{"formula": "GaSi3P", "sg": "Pmn21", "xc": "G₀W₀@r2SCAN (with r2SCAN's spin-orbit coupling added)", "theoretical minimum direct band gap (G0W0+SOC) [eV]": 1.57, "theoretical Eg,dir − Eg (G0W0+SOC) [eV]": 0.06}
{"formula": "diyttrium carbide", "sg": "R-3m", "case": "-3% biaxial strain in the (0001) plane, other dimensions held", "xc": "PET-MAD-S 1.6 (machine-learned potential)", "E_strain [meV per atom]": 22.09, "average in-plane stress (σxx + σyy)/2 (tensile > 0) [GPa]": -5.491}
{"formula": "K4MgP2", "sg": "R-3m", "xc": "r2SCAN meta-GGA", "D_calc [g cm⁻³]": 1.57, "ΔE vs. competing phases [meV per atom]": 78, "cohesion energy [eV/atom]": 2.17}
{"formula": "Li2Cd3SiAs4", "sg": "I-42m", "xc": "HSE06 hybrid DFT", "theoretical minimum direct energy gap [eV]": 1.09}
{"formula": "chromium oxyhydroxide", "sg": "Pmn2_1", "xc": "r2SCAN+U", "enthalpy of formation [eV/atom]": -1.9, "lab value": "Cr2O3(H2O) (phase not stated): formation enthalpy = -360 kcal/mol (298 K)"}
{"formula": "Cs2PaF7", "sg": "P6_3mc", "xc": "r2SCAN meta-GGA", "D_calc [g cm⁻³]": 5.00, "ΔE vs. competing phases [meV per atom]": 52, "cohesion energy [eV/atom]": 5.11}
{"formula": "Ir2CuSn", "sg": "Fm-3m", "xc": "DFT (PBE)", "enthalpy of formation [eV/atom]": 0.0}
{"formula": "tin dioxide", "sg": "Fd-3m", "xc": "DFT-LDA", "mean atomic volume [Å^3/atom]": 28, "lab value": "SnO2 (P42/mnm): volume = 11.91 Å³/atom (diffraction)"}